Calculated properties

crystal & symmetry & theory & result & lab value \\
\hline
RbPbSnH & P3m1, #156 & r2SCAN+rVV10 & computed Eg^dir 0.29 eV & - \\
Ca2SbI & R-3m, #166 & HSE06 & computed Eg^dir 2.17 eV & - \\
KCoO2 & P4/nmm, #129 & HSE06 & computed Eg^dir 3.24 eV; D_calc 3.75 g/cm3 & density 3.65 g/cm³ (tetragonal, powder, directly measured, not X-ray density) \\
CsIn(CO3)2 & R-3 & HSE06 & computed Eg^dir 5.74 eV; D_calc 3.99 g/cm3 & - \\
W2HI5 & Amm2, #38 & r2SCAN+U+rVV10 & computed Eg^dir 2.85 eV & - \\
Cs2CdPdF6 & Fm-3m, #225 & r2SCAN+rVV10 & computed Eg^dir 1.82 eV & - \\
MgB2C2 & P-3m1 & HSE06 & computed Eg^dir 3.93 eV; D_calc 3.18 g/cm3; energy relative to competing phases 180 meV per atom & - \\
double perovskite strontium yttrium tantalate & - & HSE06 & computed Eg^dir 5.53 eV & band gap 4.7 eV (powder, diffuse reflectance) \\
MgCN2 & R-3m & r2SCANh & computed Eg^dir 5.89 eV; D_calc 2.47 g/cm3; energy relative to competing phases -316 meV per atom & - \\
bismuth orthoborate & R3m, #160 & HSE06 & computed Eg^dir 4.93 eV & - \\
sodium gadolinium sulfide & R-3m, #166 & r2SCAN & computed Eg^dir 2.73 eV & NaGdS2 (R-3m): band gap 3.76 eV (doped, band edge in photoluminescence excitation) \\
KTlCl4 & P2_1/c, #14 & HSE06 & computed Eg^dir 3.08 eV & - \\
RaCa(CO3)F2 & P6_3/mmc, #194 & r2SCAN & computed Eg^dir 5.71 eV & - \\
GdHS & P6_3/mmc, #194 & PBE & computed Eg^dir 1.70 eV & - \\
La2HfN2Se2 & I4/mmm & HSE06 & computed Eg^dir 1.73 eV & - \\
PbCdOCl2 & Pnma, #62 & r2SCAN & computed Eg^dir 2.37 eV & - \\
Ba2GaSbS5 & Pnma, #62 & HSE06 & computed Eg^dir 3.06 eV & - \\
TiV2S4 & Pmna, #53 & r2SCAN & computed Eg^dir 0.18 eV & - \\
LuScF6 & Fm-3m, #225 & PBE0 & computed Eg^dir 10.23 eV; D_calc 3.86 g/cm3; energy relative to competing phases -1 meV per atom & - \\
K4HfS4 & P-43m & HSEsol & computed Eg^dir 3.60 eV; D_calc 2.69 g/cm3; energy relative to competing phases 269 meV per atom & - \\
K2AgVSe4 & Fddd, #70 & HSE06 & computed Eg^dir 1.59 eV & - \\
uranyl metaborate & C2, #5 & HSE06 & computed Eg^dir 4.77 eV & - \\
Rb2Co2O5 & R32, #155 & r2SCAN+U & computed Eg^dir 1.70 eV & - \\
LuAlF6 & Fm-3m, #225 & PBE0 & computed Eg^dir 10.25 eV; D_calc 4.28 g/cm3 & - \\